Computed values

Cd2Sn2AsP3 (C2) was studied in r2SCAN, where its band gap E$_{g}$ neglecting spin-orbit coupling (r2SCAN) equals 0.62 eV.
Pm-3m Ca3SnO(100) on Fm-3m RbBr(100) was studied in r²SCAN+rVV10 with HSE06 band edges, where its valence band offset E$_{v}$(Ca$_{3}$SnO) − E$_{v}$(RbBr) equals 5.60 eV and its conduction band offset E$_{c}$(Ca$_{3}$SnO) − E$_{c}$(RbBr) equals 0.480 eV.
Within r²SCAN+rVV10, amorphous Si75Ba25 oxynitride with 51% N (remark: a learned potential made the glass) is found to have a vibrational specific heat (harmonic, T = 100 K) of 0.188 J/(g K), a vibrational specific heat (harmonic, T = 150 K) of 0.283 J/(g K), a vibrational specific heat (harmonic, T = 200 K) of 0.365 J/(g K), a vibrational specific heat (harmonic, T = 250 K) of 0.434 J/(g K), a vibrational specific heat (harmonic, T = 300 K) of 0.492 J/(g K) and a vibrational specific heat (harmonic, T = 400 K) of 0.577 J/(g K).
HfTiIr$_{4}$Zn$_{2}$ (P4/mmm, tetragonal) was studied in r2SCAN, where its heat of formation equals -0.79 eV per atom.
Within r2SCAN, K$_{2}$CdCr$_{2}$O$_{8}$·2H$_{2}$O (P$\bar{1}$, triclinic) is found to have a compression modulus of 37 GPa.
A Zn self-interstitial (Zn$_\text{i}$) in hexagonal ZnTe (P6$_{3}$mc, hexagonal) was studied in HSE06, where its E(2+/+) - E$_{VBM}$ equals 0.62 eV, its E$_{CBM}$ - E(2+/+) equals 1.72 eV, its E(+/0) - E$_{VBM}$ equals 1.12 eV and its donor ionization energy (+/0) equals 1.23 eV.
Within r2SCAN, Ni2PdZn8 (C2/m) is found to have an average Ni Bader charge of -0.31 e, an average Pd Bader charge of -0.67 e and an average Zn Bader charge of 0.16 e.
Zr$_{10}$In$_{3}$Sn$_{3}$ (P$\bar{6}$2m, hexagonal) was studied in r²SCAN+rVV10, where its mean energy for a set of vacant lattice sites equals 2.55 eV.
LiClO$_{4}$ (Pnma, orthorhombic) was studied in PET-OMat (a learned potential that was trained on PBE), at its own relaxed structure and not DFT's, where its V/N equals 12.6 Å³ per atom. In experiments on it, the volume is 11.91 Å³/atom (173 K, diffraction).
Ba$_{9}$Ca$_{3}$La$_{4}$Fe$_{8}$O$_{30}$ (P1, triclinic) was studied in r²SCAN+U, where its average Ba Bader charge equals 1.56 e, its average Ca Bader charge equals 1.59 e, its average La Bader charge equals 2.11 e, its average Fe Bader charge equals 1.73 e and its average O Bader charge equals -1.37 e.
Within r²SCAN+D3(BJ), C$_{10}$H$_{2}$Cl$_{2}$O$_{2}$S$_{2}$ (P2$_{1}$/c, monoclinic) (at 6 GPa) is found to have a longest H bond length in the first coordination shell of 1.075 angstrom and a relative change in volume ΔV/V$_{0}$ of -19.38 %.
Within PBEsol, Nb5VMo2 (C2) (-1.5% uniaxial strain along [100]) is found to have an electronic density of states near the Fermi level (within about 0.2 eV) of 1.005 states/eV per atom, a strain energy per atom of 1.031 meV/atom and a uniaxial stress (tension positive) of -1.614 GPa.
Within LDA, Si$_{5}$C$_{2}$Ge$_{3}$ (R3m, rhombohedral) is found to have a V/N of 16.2 Å³ per atom.
Within PBEsol, Ta$_{2}$WO$_{8}$ (Cm, monoclinic) (+1.5% biaxial strain in the (001) plane) (remark: doubtful) is found to have a theoretical energy gap of 1.24 eV.
Sc$_{2}$Fe$_{2}$GeSiB (Cm, monoclinic) was studied in r2SCAN, where its μ_0M_s equals 0.012 T and its spin polarization ratio at the Fermi level equals 13 %.
Conduction electrons in Na$_{2}$S$_{4}$O$_{6}$·2H$_{2}$O (C2, monoclinic) was studied in r²SCAN+SOC, where its Seebeck coefficient S at T = 600 K and doping concentration 1e+18 cm⁻³ equals -719 μV/K, its Seebeck coefficient S at T = 600 K and doping concentration 1e+19 cm⁻³ equals -521 μV/K, its Seebeck coefficient S at T = 600 K and doping concentration 1e+20 cm⁻³ equals -321 μV/K and its Seebeck coefficient S at T = 600 K and doping concentration 1e+21 cm⁻³ equals -109 μV/K.
Sc10As3P3 (P-62m) was studied in r2SCAN, where its number of electrons outside the atoms per formula unit equals 0.56.
VNiB2 (Pnma) was studied in r2SCAN, where its ε$_{2}$ at 0.5 eV excluding the intraband (Drude) term equals 87, its ε$_{2}$ at 0.75 eV excluding the intraband (Drude) term equals 58, its ε$_{2}$ at 1 eV excluding the intraband (Drude) term equals 47, its ε$_{2}$ at 1.25 eV excluding the intraband (Drude) term equals 39, its ε$_{2}$ at 1.5 eV excluding the intraband (Drude) term equals 30 and its ε$_{2}$ at 2 eV excluding the intraband (Drude) term equals 18.
Within r2SCAN, Sr$_{3}$USc$_{2}$P$_{6}$ (C2/m, monoclinic) is found to have a valence-band hole effective mass at an angle of 16° to the reciprocal axis a* of 0.98 m_e, an effective hole mass along a direction tilted 16° from the c axis of 1.8 m_e and a m$_{h}$* along b of 2.1 m_e.
CuTi$_{2}$S$_{4}$ (R$\bar{3}$m, rhombohedral) was studied in r2SCAN, where its Cu 3d partial density of states at the Fermi level per eV per Cu atom equals 0.067, its Ti 3d partial density of states at the Fermi level per eV per Ti atom equals 1.20 and its S 3p partial density of states at the Fermi level per eV per S atom equals 0.068.
Within r2SCAN, TlSr$_{2}$YCu$_{2}$O$_{7}$ (Pmm2, orthorhombic) is found to have a minimum copper–oxygen bond distance d$_{min}$ of 1.91 angstrom, a minimum thallium–oxygen bond distance d$_{min}$ of 2.10 angstrom, a minimum yttrium–oxygen bond distance d$_{min}$ of 2.39 angstrom and a minimum strontium–oxygen bond distance d$_{min}$ of 2.51 angstrom.
Within PBEsol, Mn$_{4}$C$_{2}$PSe (P$\bar{6}$m2, hexagonal) is found to have a V/N of 10.6 Å³ per atom.
Mg on Ho's site in CsHoZnTe3 (Cmcm) (in the growth that favours it most) was studied in r²SCAN+rVV10 with HSE06 band edges (remark: further charges may be stable), where its formation energy (E$_{F}$ = E$_{g}$/2) equals -0.13 eV.
Within r2SCAN, Sc$_{4}$Sb$_{3}$ (I$\bar{4}$3d, cubic) is found to have a heat of formation of -1.02 eV per atom.
Within r²SCAN+rVV10, Ra$_{4}$VN$_{4}$ (P$\bar{1}$, triclinic) is found to have a V 3d PDOS per atom integrated over occupied states of 3.3, a centre of gravity of the occupied V 3d states with respect to the top of the valence band of -3.27 eV, a N 2p PDOS per atom integrated over occupied states of 4.5 and a centre of gravity of the occupied N 2p states with respect to the top of the valence band of -2.56 eV.
Within r2SCAN, LaCoCuGe2 (I-4m2) is found to have a La 5d partial density of states at the Fermi level per eV per La atom of 0.41, a La 4f partial density of states at the Fermi level per eV per La atom of 0.080, a Co 3d partial density of states at the Fermi level per eV per Co atom of 0.42, a Cu 3d partial density of states at the Fermi level per eV per Cu atom of 0.085, a Ge 4s partial density of states at the Fermi level per eV per Ge atom of 0.024 and a Ge 4p partial density of states at the Fermi level per eV per Ge atom of 0.23.
Within r²SCAN+U, CuCrIrO6 (Cc) is found to have a largest on-site spin moment (sphere-integrated) of 1.66 Bohr magnetons, an avg. spin splitting (VBM − 1 eV to VBM) of 0.031 eV, an average spin splitting within 1 eV above the conduction band minimum of 0.036 eV and an E(best non-AM order) − E(best AM order) of -10 meV per magnetic atom.
Pb substituting for In in AgCd2InS4 (I-42m) (1 in 5) was studied in r²SCAN+rVV10 (remark: doubtful: the moment doesn't fit the electron count, so bands are partly filled on this k-mesh), where its total magnetization of the cell equals 0.753 Bohr magnetons and its largest local magnetic moment (spin contribution) equals 0.119 Bohr magnetons.
The (001) surface plane of CaRh$_{4}$P$_{3}$ (P4/mmm, tetragonal) was studied in RPA, on RPBE's structures, where its E$_{ads}$^RPA(CO) equals -0.90 eV.
CaLa$_{2}$HfO$_{6}$ (P$\bar{6}$m2, hexagonal) was studied in PBEsol, where its photon energy at which the absorption coefficient reaches 10 μm⁻¹ equals 4.588 eV, its R(589 nm) equals 14.76 %, its 589 nm refractive index equals 2.245, its k at 589 nm equals 0.064, its 193 nm refractive index equals 2.483 and its k at 193 nm equals 1.286.
Within r²SCAN+U with the gap of HSE06, with independent particles, ZnNi$_{9}$O$_{10}$ (P$\bar{1}$, triclinic) is found to have a thin-film extinction coefficient (k) at λ = 248 nm of 0.30 and a 248 nm refractive index (RI) of the film of 3.32.
Within WC, PdSnS$_{2}$ (R$\bar{3}$m, rhombohedral) is found to have an electronic density of states near the Fermi level (within about 0.2 eV) of 0.589 states/eV per atom and a mean Fermi speed of 6.231 10⁵ m/s.